Calculated properties

Compound & Symmetry & System & Functional & Remark & Calculated bandgap [eV] & experiment \\
\hline
beta-AgI & P63mc & - & r2SCAN meta-GGA & - & 1.86 & band gap 2.8 eV \\
F2 Fe1 Se2 Ti1 & Pm, No. 6 & - & HSE06 hybrid DFT & doubtful & 0.71 & - \\
Pt$_{4}$AuIn & P2$_{1}$/m, monoclinic & - & HSE06 hybrid DFT & - & 0.00 & - \\
C$_{4}$H$_{3}$Cl$_{2}$NS & P2$_{1}$/c, monoclinic & under 1.5 GPa pressure & r²SCAN+D3(BJ) & - & 3.17 & - \\
Au1 N1 Ni2 Zn1 & P4/mmm, No. 123 & - & HSE06 hybrid DFT & - & 0.00 & - \\
C11H14N2O & C2/c & - & HSE06 hybrid DFT & - & 5.12 & - \\
Nb5Si2As & I4/mcm & - & r2SCAN meta-GGA & - & 0.00 & - \\
Tm4Rh7Ge6 & Im-3m & - & r2SCAN meta-GGA & 4f levels left out & 0.00 & - \\
BaGe$_{2}$S$_{5}$ & Fd-3m, cubic & - & r²SCAN+rVV10 & - & 2.62 & - \\
Hg$_{4}$TeSe$_{3}$ & P-43m, cubic & - & HSE06 hybrid DFT & - & 0.00 & - \\
Ta2Zr2In2AlGa & P4mm & 2 + 2 superlattice & r2SCAN meta-GGA & - & 0.00 & - \\
Mg$_{2}$InN & Cmcm, orthorhombic & - & r2SCAN meta-GGA & - & 0.00 & - \\
wurtzite-stannite Cu2HgGeS4 & Pmn21 & - & HSE06 hybrid DFT & - & 1.19 & band gap 1.6 eV (high-temperature orthorhombic) \\
ZnHgTe$_{2}$ & P2$_{1}$/m, monoclinic & - & B3LYP & - & 1.25 & - \\
Fe$_{6}$Ga$_{2}$Al & C2/m, monoclinic & - & PBEsol+DMFT & - & 0.00 & - \\
LaAgRuO4 & P21/c & - & r2SCAN meta-GGA & - & 0.00 & - \\
PbCdSe$_{2}$ & P3m1, trigonal & - & r2SCAN meta-GGA & - & 1.24 & - \\
CeDyN$_{2}$ & R-3m, rhombohedral & - & HSE06 hybrid DFT & 4f levels left out & 0.00 & - \\
PbY$_{2}$Si$_{2}$S$_{8}$ & Cc, monoclinic & - & r2SCAN meta-GGA & - & 2.72 & - \\
disodium hydrogen phosphate (Na$_{2}$HPO$_{4}$) & P2$_{1}$/c, monoclinic & - & GW (G₀W₀@r²SCAN) & - & 8.75 & - \\
BiCrSbO$_{6}$ & P4$_{2}$nm, tetragonal & - & r²SCAN+U & - & 0.26 & - \\
ReAs & P2$_{1}$3, cubic & - & HSE06 hybrid DFT & - & 1.17 & - \\
La$_{6}$Bi$_{2}$Te$_{3}$Se & C2/m, monoclinic & - & HSE06 hybrid DFT & - & 0.00 & - \\
VMoN & P31m, trigonal & - & GGA-PBEsol & - & 0.00 & - \\